LDA run on CaHf₂O₅ (space group Cmcm) (remark: doubtful) finished: reciprocal of the direction-averaged inverse hole effective mass = 1.470 m_e
r2SCAN run on LuMg3 (space group R-3m) finished: ρ_calc = 4.26 g cm⁻³, formation energy ΔEcp relative to the most competing phases = 24 meV/atom, atomization energy per atom = 2.38 eV per atom, density of states at the Fermi level = 0.88 per eV per atom
GW (G0W0 from PBEsol) run on zinc-blende BeS (space group F-43m) finished: computed E_gap = 4.30 eV [experiment: band gap 5.5 eV]
r2SCAN+rVV10 run on K4ZnAs2 (space group R-3m) finished: formation energy per atom = -0.57 eV per atom
PET-OMAD-S (machine-learned potential) run on AlBAs₂ (space group P4̄m2) (remark: doubtful: the cell and its end members may not have kept one structure) finished: enthalpy of mixing ΔH_mix from the F4̄3m end members AlAs and BAs = 208.0 meV/atom
r2SCAN+rVV10 run on LuGaBr (space group P3̄m1) finished: layer exfoliation energy = 14.3 meV/Å², ionisation energy of a free-standing layer = 4.12 eV, net sheet magnetisation of a free-standing layer = 0 μB per nm², computed monolayer Eg,dir − Eg = 1.21 eV, computed Eg(monolayer) − Eg(bulk) = 0.08 eV
r2SCAN run on NaZn₃GaO₅ (space group P1) finished: average volume per atom = 12.2 Å3/atom
HSE06 run on K3B6O10Br (space group R3m) finished: computed E_gap = 6.65 eV
PBE run on Rh₃Te₄ (space group C2/m) finished: ρ_calc = 8.63 g cm⁻³, formation energy ΔEcp relative to the most competing phases = -9 meV/atom, atomization energy per atom = 4.20 eV per atom, density of states at the Fermi level = 0.56 per eV per atom
r2SCAN+D4 run on SiH₃Cl (space group Cmc2₁) finished: computed E_gap = 6.01 eV
DD-RSH-CAM run on CaMg₂N₂ (space group P3̄m1) finished: computed E_gap = 3.68 eV [experiment: band gap 3.2 eV (trigonal P-3m1, powder, 300 K, diffuse reflectance)]
PBEsol run on Nb₂VCN₂ (space group P6̄m2) finished: elastic stiffness constant C33 = 833.2 GPa, elastic stiffness constant C44 = 171.3 GPa, intraband plasma frequency ωp (isotropic average) = 3.727 eV, ab-plane unscreened plasma frequency = 4.404 eV, unscreened plasma frequency along c = 1.692 eV, product of resistivity and electron mean free path, averaged over directions = 14.65 10⁻¹⁶ Ω m²
r2SCAN run on ZrO₂ (space group I4/mmm) finished: ρ_calc = 3.07 g cm⁻³, formation energy ΔEcp relative to the most competing phases = 228 meV/atom, atomization energy per atom = 7.31 eV per atom [experiment: ZrO2 (baddeleyite, P21/c): density 5.7 g/cm³ (specific gravity); ZrO2 (phase not stated): cohesive energy 7.6 eV per atom]
r2SCAN run on orthorhombic perovskite LaTiO₂N (space group Imma) finished: magnetization M = 0.00 μB/atom
optB86b-vdW run on TaCo₂Ag (space group P4/mmm), substitutional vanadium on the tantalum site, x_V = 12.5% finished: DOS within ~0.4 eV of EF = 0.539 states/eV per atom
r2SCAN run on BaC₂O₄F₂ (space group Ccce) finished: ρ_calc = 3.58 g cm⁻³, formation energy ΔEcp relative to the most competing phases = 149 meV/atom, atomization energy per atom = 5.53 eV per atom